DFT results

## HfTiN in Cmmm, no. 65
DFT (r2SCAN) results
shear modulus G: 114 GPa
elastic modulus (E): 289 GPa
transverse contraction ratio: 0.27
volumetric mass density: 9.64 g/cm^3
bulk modulus (K): 207 GPa
A_U: 1.3

## bixbyite thulium sesquioxide
DFT (r2SCAN) results
shear modulus G: 75 GPa
elastic modulus (E): 196 GPa
expt.: shear modulus = 69.4 GPa (on a polycrystal), Young's modulus = 185 GPa (polycrystal, compiled measured moduli)

## NiAu₂F₈ in P2₁/c, no. 14
r2SCAN+U results
shear modulus G: 17.6 GPa
elastic modulus (E): 43.4 GPa
transverse contraction ratio: 0.23
volumetric mass density: 6.62 g/cm^3
bulk modulus (K): 25.6 GPa
A_U: 1.5

## NiPtF₆ in R3̄, no. 148
DFT (r2SCAN) results
shear modulus G: 33 GPa
elastic modulus (E): 80 GPa